1. AgBi4Te7 in P-3m1, #164: r²SCAN+rVV10 reflectivity (450 nm) 69 %, reflectivity (550 nm) 63 %, reflectivity (633 nm) 63 %, reflectivity (650 nm) 62 %
2. AgGa6Sn in P-1, #2: r2SCAN meta-GGA V/N 19.5 Å3/atom
3. SrO(100)/PbSe(110) heterointerface: r²SCAN+rVV10 with HSE06 band edges VBO (SrO − PbSe) -1.53 eV
4. AuBiSb in P213, #198: r²SCAN+rVV10 theoretical band gap including spin-orbit coupling 0.00 eV
5. C20H10BF2N3S4 in P-1, #2, O_F, Wyck. 2i, x/a = 0.4, y/b = 0.78, z/c = 0.13: r²SCAN+rVV10 with HSE06 band edges ε(0/-1) − Ev 0.58 eV, Ec − ε(0/-1) 1.81 eV
6. PaHSeI in R3m, #160: r²SCAN+rVV10 mean Bader basin volume V_Bader of Pa 19.8 Å^3, mean Bader basin volume V_Bader of H 6.8 Å^3, mean Bader basin volume V_Bader of Se 33.2 Å^3, mean Bader basin volume V_Bader of I 38.9 Å^3
7. La3Ni2Zn in P21/c, #14: r2SCAN meta-GGA distance between the nearest nickel and zinc atoms 2.58 angstrom, distance between the nearest lanthanum and nickel atoms 2.68 angstrom
8. baddeleyite-type scandium oxyfluoride, under biaxial strain of +2% in the (001) plane: r2SCAN meta-GGA V/N 11.8 Å3/atom; vs observed: unstrained ScOF (P21/c): volume 11.46 Å³/atom (diffraction)
9. MoC in I41md: r2SCAN meta-GGA density 8.67 g cm⁻³, E_compound − E_competing phases 22 meV atom⁻¹, cohesive energy Ec 6.76 eV per atom, density of states at the Fermi level 0.14 per eV per atom; vs observed: MoC (phase not stated): density 9.15 g/cm³ (calculated from X-ray cell)
10. Rh12Si5 in I4/m, #87: r2SCAN meta-GGA width of the hyperbolic frequency range 0.00 eV, absorptive part ε2 of the interband dielectric function averaged from 800 to 2500 nm 55
11. LaYAuZn in P4mm, #99: r2SCAN meta-GGA reflectivity (450 nm) 57 %, reflectivity (550 nm) 52 %, reflectivity (633 nm) 56 %, reflectivity (650 nm) 56 %
12. NaPbVO5 in C2/c: r2SCAN meta-GGA V-site Vzz -2.16 ×10²¹ V/m², EFG asymmetry (V) 0.68, unsigned quadrupole coupling constant (QCC) of V 2.72 MHz, highest nuclear quadrupole resonance frequency of vanadium 0.555 MHz
13. CuCo4GaS8 in F-43m, #216: r²SCAN + spin-orbit coupling (remark: The undoped crystal's own electrons and holes change the coefficient by 10 μV/K or more up to 10¹⁸ per cm³ at 600 K and up to 10²⁰ at 900 K, and the second set's often at heavier doping and lower temperature too. Those values, of which some even have their sign reversed, hang on the gap, and on giving electrons and holes the same relaxation time. r2SCAN usually makes a gap too narrow. HSE06 gives these bands a gap of 1.56 eV) intrinsic carrier concentration at 600 K 2.5e+17 per cm³, intrinsic carrier concentration at 900 K 7.2e+18 per cm³
14. ScTaAl2 in Pmmm: r2SCAN meta-GGA product of resistivity and electron mean free path along the least favourable axis 15.7 ×10⁻¹⁶ Ω m²
15. C12H17NO3S in P-1, #2: r²SCAN+rVV10 compression modulus 12 GPa
16. Ag2Au2SnPbO4 in C2, #5, under biaxial strain of +0.5% in the (001) plane: r2SCAN meta-GGA (remark: doubtful) total (electronic + ionic) dielectric constant 14.3